First-principles data

Pr2InGe2 in P4/mbm
functional: r²SCAN
principal EFG component V_zz at the In site: -9.12 ×10²¹ V/m²
EFG asymmetry parameter η at the In site: 0.00
In quadrupolar coupling magnitude: 170 MHz
highest nuclear quadrupole resonance frequency of indium: 28.4 MHz
principal EFG component V_zz at the Ge site: -10.8 ×10²¹ V/m²
EFG asymmetry parameter η at the Ge site: 0.07

Pt5Cu7 in P3m1, Li-on-Cu substitution (site 6 of 7), with 14.3% lithium
functional: r²SCAN
density of states within about 0.4 eV of the Fermi energy: 0.449 states/eV per atom

Hg3HfSe2Cl6 in P-3m1
functional: r2SCAN+rVV10
E_hull: 11 meV/atom
energy of cohesion: 3.12 eV atom⁻¹
ρ: 5.61 g/cm^3
formation energy with SOC: -1.270 eV atom⁻¹
measured: Hg3HfSe2Cl6 (monoclinic): density 5.88 g/cm³ (calculated from X-ray cell)

Rb2MnBr4 in P21/m
functional: r2SCAN+U+rVV10
electron effective mass: 0.44 m0

KTlCrO4 in Cmcm
functional: r²SCAN
n(Cr 3d) per atom summed over filled states: 3.9
occupied Cr 3d band centre relative to the VBM: -4.24 eV
n(O 2p) per atom summed over filled states: 4.7
occupied O 2p band centre relative to the VBM: -2.73 eV

Sc6PtAl3 in P21/m
functional: r²SCAN
enthalpy of formation: -0.55 eV atom⁻¹

CdAlSbTe in R3m, Cr-on-Al substitution, at the chemical potential limit most favorable to the defect
functional: r2SCAN+rVV10 with HSE06 band edges
formation energy at the VBM for charge state +1: 1.36 eV
formation energy at the VBM for charge state 0: 1.49 eV
formation energy at the VBM for charge state -1: 2.33 eV
formation energy at the VBM for charge state -2: 3.89 eV

Sr4AlRuO8 in Cmmm, at 600 K
functional: r²SCAN
third-order force as a percentage of the second-order force for classical thermal displacements: 19
four-phonon scattering as a percentage of all scattering of heat-carrying phonons: 13
percentage of lattice thermal conductivity from wave-like tunnelling: 16

Nb4B2SnTe in P-6m2, uniaxially strained by +2.4% along [11-20]
functional: PBEsol
frequency of the lowest Γ-point optical mode (negative values denote imaginary frequencies): 89.39 cm^-1

Co4Ni3 in R3
functional: r2SCAN+rVV10, for the best-conducting or the mean polarisation
remark: above a zero of ε1 at 6.44 eV that is too damped to count
first plasmon energy E_p (best-conducting or mean polarisation): 12.09 eV

C10H8N2O4S in P-1
functional: r2SCAN+rVV10
stiffness coefficient c11: 19.5 GPa
stiffness coefficient c12: 11.4 GPa
stiffness coefficient c13: 12.5 GPa
stiffness coefficient c22: 25.9 GPa
stiffness coefficient c23: 20.4 GPa
stiffness coefficient c33: 49.1 GPa

ZrNiSi in Pnma, neutral Zr on the Ni site, 24-atom simulation cell, with respect to the elemental phases
functional: HSE06
remark: doubtful: it includes the strain energy of another functional's geometry
defect formation enthalpy ΔH_f: 2.73 eV

LiPdAu6 in I4/mmm
functional: PBEsol
V/N: 16.2 Å^3/atom

Pt(100) on top of monoclinic HfO2(10-1)
functional: r2SCAN+rVV10 with HSE06 band edges
remark: this method failed a lab check: a barrier's change between two metals on one substrate
Φ_Bn: 3.04 eV
Φ_Bp: 2.62 eV
measured: Pt on HfO2: Schottky barrier for electrons 3.3 eV (film, from band gap minus valence band offset, XPS), Schottky barrier for holes 2.8 eV (film, 298 K, insulator valence band top to Pt Fermi level, XPS valence band spectra)

Y8Ge5Se in I-4
functional: r²SCAN
n(Se 4p) per atom summed over filled states: 4.6
band center ε_4p − E_F of occupied Se states: -4.96 eV

InAl6Sb7 in R3
functional: PBEsol
enthalpy of formation: -0.11 eV atom⁻¹

BiInTe in Pnma
functional: r2SCAN+rVV10
band-gap shift per unit pressure: -299 meV/GPa
calculated dE_g/d ln V: 6.39 eV
bulk modulus B: 21.4 GPa

Mg2TiIr5B2 in P4/mbm
functional: r2SCAN+SOC
remark: The undoped crystal's own electrons and holes change the coefficient by 10 μV/K or more up to 10²¹ per cm³ at 300 K, up to 10²¹ at 600 K and up to 10²¹ at 900 K, and the second set's often at heavier doping and lower temperature too. Those values hang on the overlap, and on giving electrons and holes the same relaxation time. r2SCAN can close a real gap
intrinsic electrical conductivity divided by the relaxation time at 300 K: 200 ×10¹⁸ per Ω m s
intrinsic electrical conductivity divided by the relaxation time at 600 K: 200 ×10¹⁸ per Ω m s
intrinsic electrical conductivity divided by the relaxation time at 900 K: 200 ×10¹⁸ per Ω m s

SrMgZn in P4/nmm
functional: vdW-DF3-opt2
V/N: 27.3 Å^3/atom

D022 NbNi3, uniaxially strained by -1% along [001]
functional: MS-PBEl
V/N: 12.0 Å^3/atom
measured: unstrained NbNi3 (I4/mmm): volume 12.14 Å³/atom (diffraction)

AgTiNbO5 in P-1
functional: r²SCAN
calculated VBM–CBM gap: 2.09 eV

Fe13Sn3 in Pm-3m
functional: r²SCAN
largest atomic magnetic moment: 2.94 μB
magnetisation μ_0M: 1.86 T
unsigned degree of spin polarisation at E_F: 31 %
E(lowest non-FM order) − E(FM): 108 meV per magnetic atom

K3Ta2AsSe11 in Cc
functional: r2SCAN+rVV10
enthalpy of formation: -0.84 eV atom⁻¹

Bi2PbO5 in Cmc21
functional: mBJ
electron effective mass: 0.72 m0